DFT results

In experiments on AlN (P63mc), the C33 is 390 GPa (wurtzite, 300 K), the C44 is 125 GPa, the Poisson's ratio is 0.24 (ceramic), the longitudinal speed of sound is 10.72 km/s (typical polycrystalline ceramic, density 3.23 g/cm3), the transverse speed of sound is 6333 m/s (wurtzite) and the Debye temperature is 1150 K (298 K).
Q: What does LDA give for w-aluminium nitride?
A: The c$_{33}$ is 370.6 GPa, the c$_{44}$ is 115.6 GPa, the Hill-averaged Poisson ratio is 0.255, the aggregate compressional wave velocity V$_{P}$ is 10.65 km/s, the aggregate shear-wave velocity V$_{S}$ is 6.114 km/s and the elastic-constant Debye temperature T$_{D}$ is 930.1 K.

Q: What does PBEsol give for chalcopyrite Ga2PAs (I-42d)?
A: The c$_{33}$ is 122.0 GPa, the c$_{44}$ is 61.34 GPa, the Hill-averaged Poisson ratio is 0.242, the H$_{V}$ (empirical estimate) is 7.271 GPa, the aggregate compressional wave velocity V$_{P}$ is 5.443 km/s and the aggregate shear-wave velocity V$_{S}$ is 3.175 km/s.

As measured, AgInS2 (I-42d) has a Debye temperature of 201 K (chalcopyrite).
Task: estimate the PBEsol result for chalcopyrite silver indium disulfide (I$\bar{4}$2d).
Answer: c$_{33}$ 75.13 GPa, c$_{44}$ 23.08 GPa, Hill-averaged Poisson ratio 0.381, aggregate compressional wave velocity V$_{P}$ 4.120 km/s, aggregate shear-wave velocity V$_{S}$ 1.805 km/s and elastic-constant Debye temperature T$_{D}$ 210.8 K

Task: estimate the PBEsol result for zircon lutetium vanadate.
Answer: c$_{33}$ 317.4 GPa, c$_{44}$ 46.51 GPa, Hill-averaged Poisson ratio 0.334, aggregate compressional wave velocity V$_{P}$ 5.907 km/s, aggregate shear-wave velocity V$_{S}$ 2.946 km/s and elastic-constant Debye temperature T$_{D}$ 421.9 K

Task: estimate the PBEsol result for AlBN2 (R3m).
Answer: c$_{33}$ 684.4 GPa, c$_{44}$ 116.2 GPa, Hill-averaged Poisson ratio 0.263, H$_{V}$ (empirical estimate) 21.77 GPa, aggregate compressional wave velocity V$_{P}$ 11.57 km/s and aggregate shear-wave velocity V$_{S}$ 6.566 km/s

Task: estimate the PBEsol result for Ti$_{3}$HfC$_{4}$ (P4/mmm).
Answer: c$_{33}$ 553.5 GPa, c$_{44}$ 170.3 GPa, Hill-averaged Poisson ratio 0.207, aggregate compressional wave velocity V$_{P}$ 8.338 km/s, aggregate shear-wave velocity V$_{S}$ 5.066 km/s and elastic-constant Debye temperature T$_{D}$ 760.0 K

Task: estimate the PBEsol result for InYN$_{2}$ (P3m1).
Answer: c$_{33}$ 103.4 GPa, c$_{44}$ 45.13 GPa, Hill-averaged Poisson ratio 0.360, aggregate compressional wave velocity V$_{P}$ 5.224 km/s, aggregate shear-wave velocity V$_{S}$ 2.444 km/s and elastic-constant Debye temperature T$_{D}$ 322.0 K

Task: estimate the PBEsol result for RuZr$_{2}$B (P6$_{3}$/mmc).
Answer: c$_{33}$ 286.3 GPa, c$_{44}$ 77.09 GPa, Hill-averaged Poisson ratio 0.371, aggregate compressional wave velocity V$_{P}$ 5.385 km/s, aggregate shear-wave velocity V$_{S}$ 2.437 km/s and elastic-constant Debye temperature T$_{D}$ 324.9 K

Task: estimate the PBEsol result for AlGaP$_{2}$ (P3m1).
Answer: c$_{33}$ 180.5 GPa, c$_{44}$ 38.58 GPa, Hill-averaged Poisson ratio 0.265, H$_{V}$ (empirical estimate) 7.215 GPa, aggregate compressional wave velocity V$_{P}$ 6.783 km/s and aggregate shear-wave velocity V$_{S}$ 3.837 km/s

Task: estimate the r2SCAN result for WTa$_{2}$N$_{3}$ (P$\bar{6}$).
Answer: c$_{33}$ 616.9 GPa, c$_{44}$ 164.6 GPa, direction-averaged ω$_{p}$ 4.251 eV, ω$_{p}$ (basal plane) 4.416 eV, ħω_p,c 3.899 eV and direction-averaged resistivity scaling figure of merit (ρ$_{0λ}$) 13.74 10⁻¹⁶ Ω m²

Q: What does PBEsol give for delafossite AgInO2 (R-3m) (+1% biaxial strain in the (0001) plane)?
A: The c$_{33}$ is 307.2 GPa, the c$_{44}$ is 11.92 GPa, the elastic strain energy is 1.391 meV atom⁻¹, the average in-plane stress (tensile positive) is 1.881 GPa and the Hill-averaged Poisson ratio is 0.378.

Q: What does PBEsol give for AuSc (R$\bar{3}$m)?
A: The c$_{33}$ is 192.3 GPa, the c$_{44}$ is 36.86 GPa, the Γ-point frequency of the computational cell's topmost phonon branch is 205.9 cm^-1, the Hill-averaged Poisson ratio is 0.340, the aggregate compressional wave velocity V$_{P}$ is 4.038 km/s and the aggregate shear-wave velocity V$_{S}$ is 1.988 km/s.

In experiments on MgTiO3 (R-3) at ambient pressure, the Debye temperature is 687 K (from elastic constants, from the density and sound velocities measured by Liebermann). In experiments on MgTiO3 (ilmenite structure, R-3) at ambient pressure, the longitudinal speed of sound is 8.38 km/s (polycrystal) and the transverse speed of sound is 4.49 km/s (polycrystal).
Task: estimate the PBEsol result for ilmenite magnesium titanium trioxide (under 2.5 GPa pressure).
Answer: c$_{33}$ 278.6 GPa, c$_{44}$ 85.80 GPa, Hill-averaged Poisson ratio 0.287, aggregate compressional wave velocity V$_{P}$ 8.813 km/s, aggregate shear-wave velocity V$_{S}$ 4.820 km/s and elastic-constant Debye temperature T$_{D}$ 741.4 K

Task: estimate the PBEsol result for TaWMoAs3 (P3m1).
Answer: c$_{33}$ 397.8 GPa, c$_{44}$ 177.2 GPa, direction-averaged ω$_{p}$ 4.279 eV, ω$_{p}$ (basal plane) 3.940 eV, ħω_p,c 4.888 eV and direction-averaged resistivity scaling figure of merit (ρ$_{0λ}$) 13.15 10⁻¹⁶ Ω m²

Task: estimate the PBEsol result for Ba2NH (R-3m) (-1% biaxial strain in the (0001) plane).
Answer: c$_{33}$ 59.73 GPa, c$_{44}$ 19.72 GPa, elastic strain energy 1.411 meV atom⁻¹, average in-plane stress (tensile positive) -0.878 GPa, Hill-averaged Poisson ratio 0.264 and aggregate compressional wave velocity V$_{P}$ 3.587 km/s

Q: What does r2SCAN give for AlCuPt$_{2}$ (I$\bar{4}$m2)?
A: The c$_{33}$ is 280.5 GPa, the c$_{44}$ is 37.06 GPa, the direction-averaged ω$_{p}$ is 5.963 eV, the ω$_{p}$ (basal plane) is 5.026 eV, the ħω_p,c is 7.493 eV and the direction-averaged resistivity scaling figure of merit (ρ$_{0λ}$) is 10.60 10⁻¹⁶ Ω m².

Q: What does r2SCAN give for NbZr$_{2}$CN$_{2}$ (P3m1)?
A: The c$_{33}$ is 459.1 GPa, the c$_{44}$ is 195.0 GPa, the Hill-averaged Poisson ratio is 0.235, the aggregate compressional wave velocity V$_{P}$ is 8.219 km/s, the aggregate shear-wave velocity V$_{S}$ is 4.839 km/s and the elastic-constant Debye temperature T$_{D}$ is 700.1 K.

Q: What does PBEsol give for GaSc$_{2}$N$_{3}$ (I4/mmm) (-4.5% uniaxial strain parallel to [001])?
A: The c$_{33}$ is 556.8 GPa, the c$_{44}$ is 154.9 GPa, the elastic strain energy is 23.64 meV atom⁻¹, the uniaxial stress (tension positive) is -16.46 GPa, the Hill-averaged Poisson ratio is 0.229 and the aggregate compressional wave velocity V$_{P}$ is 8.866 km/s.

Task: estimate the PBEsol result for Zr2Mo2CN (I-4m2).
Answer: c$_{33}$ 198.8 GPa, c$_{44}$ 81.27 GPa, direction-averaged ω$_{p}$ 3.082 eV, ħω_p,c 2.496 eV, direction-averaged resistivity scaling figure of merit (ρ$_{0λ}$) 13.14 10⁻¹⁶ Ω m² and in-plane ρ$_{0}$ × λ (⊥ c) 11.28 10⁻¹⁶ Ω m²

Task: estimate the LDA result for Sn$_{2}$GeSi (P$\bar{4}$m2).
Answer: c$_{33}$ 101.1 GPa, c$_{44}$ 50.74 GPa, Hill-averaged Poisson ratio 0.226, H$_{V}$ (empirical estimate) 6.211 GPa, aggregate compressional wave velocity V$_{P}$ 4.684 km/s and aggregate shear-wave velocity V$_{S}$ 2.788 km/s

Q: What does PBEsol give for Ge$_{3}$Si (P$\bar{4}$m2)?
A: The c$_{33}$ is 126.5 GPa, the c$_{44}$ is 64.96 GPa, the Hill-averaged Poisson ratio is 0.212, the H$_{V}$ (empirical estimate) is 8.036 GPa, the aggregate compressional wave velocity V$_{P}$ is 5.600 km/s and the aggregate shear-wave velocity V$_{S}$ is 3.385 km/s.

Q: What does PBEsol give for Al$_{5}$CuTa$_{2}$ (P4/mmm)?
A: The c$_{33}$ is 256.5 GPa, the c$_{44}$ is 97.61 GPa, the Hill-averaged Poisson ratio is 0.249, the aggregate compressional wave velocity V$_{P}$ is 5.799 km/s, the aggregate shear-wave velocity V$_{S}$ is 3.351 km/s and the elastic-constant Debye temperature T$_{D}$ is 445.4 K.

When CaPd2As2 (I4/mmm) is measured, the Debye temperature is 276 K (ThCr2Si2-type, collapsed tetragonal, single crystal, calorimetric, low-temperature heat capacity).
Q: What does PBEsol give for CaPd2As2 (I4/mmm)?
A: The c$_{33}$ is 157.6 GPa, the c$_{44}$ is 34.57 GPa, the Hill-averaged Poisson ratio is 0.362, the aggregate compressional wave velocity V$_{P}$ is 4.434 km/s, the aggregate shear-wave velocity V$_{S}$ is 2.063 km/s and the elastic-constant Debye temperature T$_{D}$ is 261.1 K.

Task: estimate the PBEsol result for Bi$_{2}$Mg$_{2}$Sr (P$\bar{3}$m1).
Answer: c$_{33}$ 60.67 GPa, c$_{44}$ 25.93 GPa, Hill-averaged Poisson ratio 0.234, aggregate compressional wave velocity V$_{P}$ 3.398 km/s, aggregate shear-wave velocity V$_{S}$ 2.003 km/s and elastic-constant Debye temperature T$_{D}$ 209.6 K

In experiments on ZrB2 (P6/mmm), the C33 is 436 GPa (hexagonal) and the C44 is 248 GPa (hexagonal).
Q: What does PBEsol give for AlB2-type zirconium boride?
A: The c$_{33}$ is 454.7 GPa, the c$_{44}$ is 265.6 GPa, the direction-averaged ω$_{p}$ is 4.417 eV, the ω$_{p}$ (basal plane) is 4.495 eV, the ħω_p,c is 4.258 eV and the direction-averaged resistivity scaling figure of merit (ρ$_{0λ}$) is 23.11 10⁻¹⁶ Ω m².

Task: estimate the PBEsol result for tetragonal platinous sulfide (under 5 GPa pressure).
Answer: c$_{33}$ 369.4 GPa, c$_{44}$ 24.23 GPa, Hill-averaged Poisson ratio 0.417, aggregate compressional wave velocity V$_{P}$ 4.461 km/s, aggregate shear-wave velocity V$_{S}$ 1.680 km/s and elastic-constant Debye temperature T$_{D}$ 218.0 K

Measurements on HfB2 (P6/mmm) find a Poisson's ratio of 0.12 (polycrystal) and a Debye temperature of 550 K.
Task: estimate the PBEsol result for AlB2-type hafnium diboride (P6/mmm).
Answer: c$_{33}$ 478.1 GPa, c$_{44}$ 279.9 GPa, Hill-averaged Poisson ratio 0.134, aggregate compressional wave velocity V$_{P}$ 7.316 km/s, aggregate shear-wave velocity V$_{S}$ 4.756 km/s and elastic-constant Debye temperature T$_{D}$ 727.3 K

As measured, ZnSnP2 (I-42d) has a Debye temperature of 352 K (chalcopyrite).
Q: What does PBEsol give for chalcopyrite zinc tin diphosphide?
A: The c$_{33}$ is 110.7 GPa, the c$_{44}$ is 53.50 GPa, the Hill-averaged Poisson ratio is 0.265, the aggregate compressional wave velocity V$_{P}$ is 5.269 km/s, the aggregate shear-wave velocity V$_{S}$ is 2.980 km/s and the elastic-constant Debye temperature T$_{D}$ is 350.6 K.

Task: estimate the PBEsol result for TiHf$_{2}$C$_{2}$N (P$\bar{3}$m1).
Answer: c$_{33}$ 517.6 GPa, c$_{44}$ 211.7 GPa, Hill-averaged Poisson ratio 0.195, aggregate compressional wave velocity V$_{P}$ 6.989 km/s, aggregate shear-wave velocity V$_{S}$ 4.303 km/s and elastic-constant Debye temperature T$_{D}$ 631.4 K

Q: What does PBEsol give for Mo$_{3}$NbN$_{4}$ (P$\bar{6}$m2)?
A: The c$_{33}$ is 782.0 GPa, the c$_{44}$ is 252.4 GPa, the Hill-averaged Poisson ratio is 0.236, the aggregate compressional wave velocity V$_{P}$ is 8.687 km/s, the aggregate shear-wave velocity V$_{S}$ is 5.103 km/s and the elastic-constant Debye temperature T$_{D}$ is 781.4 K.

Q: What does PBEsol give for InScN$_{2}$ (P3m1) ((0001) biaxial strain, ε = -1%)?
A: The c$_{33}$ is 181.9 GPa, the c$_{44}$ is 44.15 GPa, the elastic strain energy is 2.014 meV atom⁻¹, the average in-plane stress (tensile positive) is -2.202 GPa, the Hill-averaged Poisson ratio is 0.355 and the aggregate compressional wave velocity V$_{P}$ is 6.282 km/s.

Q: What does PBE give for MoSiAs (P4/nmm)?
A: The c$_{33}$ is 271.2 GPa, the c$_{44}$ is 87.51 GPa, the Hill-averaged Poisson ratio is 0.278, the aggregate compressional wave velocity V$_{P}$ is 6.198 km/s, the aggregate shear-wave velocity V$_{S}$ is 3.439 km/s and the elastic-constant Debye temperature T$_{D}$ is 456.6 K.